DFT results

PtLa<sub>2</sub>Ge<sub>2</sub> (No. 109) / GGA-PBEsol / formation energy: -0.98 eV per atom
CrAl5 (R-3c) / r²SCAN / density of states at the Fermi energy: 0.32 per eV per atom
D019 SnTi<sub>3</sub> / r2SCAN+SOC / average volume per atom: 17.8 Å³ per atom
Ir<sub>3</sub>Ca<sub>5</sub>O<sub>12</sub> (No. 189) / vdW-DF-cx / average DOS within approximately ±0.4 eV of the Fermi level: 0.523 states/eV per atom
ZnMgO<sub>2</sub> (No. 156) / r²SCAN (remark: signs depend on the cell's orientation) / piezoelectric matrix element e<sub>15</sub> (stress-charge form): -1.33 C m⁻² / piezoelectric matrix element e<sub>22</sub> (stress-charge form): 1.16 C m⁻² / piezoelectric matrix element e<sub>31</sub> (stress-charge form): -1.06 C m⁻² / piezoelectric matrix element e<sub>33</sub> (stress-charge form): 0.12 C m⁻²
Ru<sub>6</sub>TiScB (No. 129) / LAK (remark: doubtful: it includes the strain energy of another functional's geometry) / energy relative to the ordered F-43m structure: -16.51 meV/atom
Ru<sub>2</sub>NpSi<sub>2</sub> (No. 139) / r²SCAN / largest on-site spin moment (sphere-integrated): 3.62 Bohr magnetons; vs experimental value: ordered moment = 1.5 μB (for Np)
Bi2Mg4O9 (P-3c1), holes / r2SCAN with spin–orbit coupling / Seebeck coefficient (1e+18 cm⁻³ doping, 300 K): 761 μV/K / Seebeck coefficient (1e+19 cm⁻³ doping, 300 K): 563 μV/K / Seebeck coefficient (1e+20 cm⁻³ doping, 300 K): 365 μV/K
NbBaCsS<sub>4</sub> (No. 11) / r2SCAN+rVV10 / elastic tensor component C<sub>11</sub>: 21.0 GPa / elastic tensor component C<sub>12</sub>: 8.1 GPa / elastic tensor component C<sub>13</sub>: 13.2 GPa / elastic tensor component C<sub>22</sub>: 41.2 GPa / elastic tensor component C<sub>23</sub>: 9.7 GPa / elastic tensor component C<sub>33</sub>: 33.2 GPa
A-type lanthanum(III) oxide / HSE / calculated E<sub>gap</sub>: 5.29 eV; vs experimental value: band gap = 5.4 eV
BaGaAlTe4 (P4/nbm), (100) surface, ending in 2 Te over BaGaAl / r2SCAN+rVV10 / isotropic surface stress f (tensile positive): 0.5 N/m
FeTlSe<sub>2</sub> (No. 12) / r2SCAN+rVV10 shifted to the HSE06 gap / n(589 nm) at 30° from the a axis: 3.75 / refractive index n<sub>b</sub> at 589 nm: 4.09 / principal index of refraction at λ = 589 nm with vibration direction 59° from c: 4.11